Within r²SCAN with HSE06 band edges, N incorporated on the S sublattice in tetragonal Zn2HgMgS4 (I-42m) (remark: further charges may be stable) is found to have a (+3/+1) charge transition level above the VBM of 0.35 eV, a (+3/+1) charge transition level below the CBM of 2.33 eV, a (+1/−1) charge transition level above the VBM of 0.58 eV and a (+1/−1) charge transition level below the CBM of 2.09 eV. Within DFT (r2SCAN), orthorhombic Ru3Sm2Ge5 (Ibam) is found to have a ρ of 8.99 g cm⁻³. Within DFT (r2SCAN), tetragonal Li2NaCsTe2 (P4mm) is found to have a computed Eg (direct) of 2.351 eV. Within DFT (r2SCAN), orthorhombic Al16Pt9La2 (Immm) is found to have a DOS(EF) of 0.24 per eV per atom. Within DFT (r2SCAN), orthorhombic CuCo3Zr8 (C222) is found to have a cell length a of 5.401 angstrom, a b lattice parameter of 9.096 angstrom, a c-axis lattice parameter of 8.989 angstrom, a ρ of 7.295 g cm⁻³, a mean NN distance of 2.696 angstrom and a smallest first-neighbour distance of zirconium of 2.660 angstrom. rhombohedral ZrH2Te (R3m) was studied in r²SCAN + spin-orbit coupling, where its spin splitting ΔEVB equals 160 meV and its spin splitting of the conduction band equals 42 meV. orthorhombic sodium zinc fluoride (NaZnF3) (Pnma) was studied in DFT (r2SCAN), where its ε∞ equals 2.19, its ionic dielectric constant equals 6.92, its n equals 1.48, its linear birefringence equals 0.002, its below-bandgap Fresnel reflectance equals 0.037 and its electronic polarizability equals 3.92 Å³ per formula unit. In the lab, NaZnF3 (Pnma) shows a refractive index of 1.44 (powder, at 589 nm, grain immersion in white light). orthorhombic Rh2Re (Immm) was studied in hybrid DFT (HSE06), where its frequency of the lowest Γ-point optical mode (negative values denote imaginary frequencies) equals 132.8 cm^-1. trigonal Ta2C (10-10) deposited on cubic CaO (100) was studied in r²SCAN+rVV10 (remark: this method failed a lab check: work of separation), where its W_sep equals 1.29 J m-2. In2Se (P-3m1) (-1.5% biaxial strain in the (11-20) plane, other dimensions held) was studied in hybrid DFT (HSE06), where its computed band-gap energy equals 0.00 eV. Within hybrid DFT (HSE06), PtCu3 (P63/mmc) (remark: doubtful: it includes the strain energy of another functional's geometry) is found to have an E − E(Pm-3m) of 23.07 meV atom⁻¹. Within DFT (r2SCAN), tetragonal ordered La3Mg0.5Zn0.5 (I4/mmm) is found to have a second-order elastic constant C11 of 53.6 GPa, a second-order elastic constant C12 of 13.6 GPa, a second-order elastic constant C13 of 26.2 GPa, a second-order elastic constant C33 of 40.8 GPa, a second-order elastic constant C44 of 31.7 GPa and a second-order elastic constant C66 of 19.9 GPa. A substitutionally disordered alloy of (NixRh1−x)2Si (x = 0.25) (Pnma) was studied in DFT (r2SCAN), where its atomic volume equals 12.6 A^3/atom. An isolated sheet of trigonal SnHf2S6 (P-31m) (1 layer) was studied in PET-OMat-S+D3(BJ) (machine-learned potential), where its cleaving energy equals 0.36 J m-2. CaLaCuTeSe2 (Cmcm) was studied in r²SCAN+rVV10, where its average net Bader charge per Ca atom equals 1.51 e, its average net Bader charge per La atom equals 1.78 e, its average net Bader charge per Cu atom equals 0.18 e, its average net Bader charge per Te atom equals -1.07 e and its average net Bader charge per Se atom equals -1.20 e. NaMg2AlSeS3 (Cm) was studied in MACE-MPA-0 (machine-learned potential), where its polycrystalline shear wave velocity equals 2.449 km s⁻¹ and its elastic-constant Debye temperature TD equals 284.2 K.